Simulation summary

[r2SCAN meta-GGA] Sr-Pd-Zn compound Sr3Pd2Zn3 (space group Cmcm): distance to the convex hull = 3 meV/atom, E_coh per atom = 2.73 eV/atom, DOS at E_F = 0.50 per eV per atom, unenhanced Sommerfeld coefficient γ = 9.52 mJ/(mol K²), calculated density = 5.60 g/cm^3
[r2SCAN meta-GGA] Ca-Pd compound Ca5Pd (space group Pnma): distance to the convex hull = 0.0 meV/atom, E_coh per atom = 2.70 eV/atom, DOS at E_F = 0.74 per eV per atom, unenhanced Sommerfeld coefficient γ = 10.44 mJ/(mol K²), calculated density = 2.38 g/cm^3
[r2SCAN meta-GGA] Ba2Zn2As2O (space group C2/m): C_v(50 K) = 67.2 J/(mol K), C_v(100 K) = 122.5 J/(mol K), C_v(200 K) = 156.8 J/(mol K), C_v(298 K) = 165.9 J/(mol K), C_v(600 K) = 172.2 J/(mol K), C_v(1000 K) = 173.6 J/(mol K)
[r2SCAN meta-GGA] LaRh2Zn4 (space group P42/mnm): distance to the convex hull = 40 meV/atom, E_coh per atom = 3.50 eV/atom, DOS at E_F = 0.35 per eV per atom, unenhanced Sommerfeld coefficient γ = 5.81 mJ/(mol K²), calculated density = 8.48 g/cm^3
[r2SCAN meta-GGA] Ca-Ag compound Ca2Ag5 (space group Ibam): distance to the convex hull = 45 meV/atom, E_coh per atom = 2.85 eV/atom, DOS at E_F = 0.38 per eV per atom, unenhanced Sommerfeld coefficient γ = 6.30 mJ/(mol K²), calculated density = 6.76 g/cm^3
[r2SCAN meta-GGA] Na5GeP3 (space group P2_1/c): C_v(50 K) = 58.5 J/(mol K), C_v(100 K) = 135.9 J/(mol K), C_v(200 K) = 193.5 J/(mol K), C_v(298 K) = 209.7 J/(mol K), C_v(600 K) = 220.5 J/(mol K), C_v(1000 K) = 223.2 J/(mol K)
[PBEsol+DMFT] InNiO2 (indium nickel oxide) (space group C2/m): Sommerfeld constant = 26.424 mJ/(mol K²)
[r2SCAN meta-GGA] rock-salt SrS (space group Fm-3m): average linear thermal expansion coefficient at room temperature = 12.88 ×10⁻⁶ K⁻¹, Grüneisen parameter at room temperature = 1.431, constant-pressure heat capacity at room temperature = 48.00 J/(mol K), entropy (298.15 K) = 67.40 J/(mol K) [lab value: linear thermal expansion coefficient = 14 10⁻⁶/K (rock salt, 298 K), heat capacity = 48.7 J/(mol K) (298.15 K, evaluated compilation), standard entropy = 69.1 J/(mol K) (298 K)]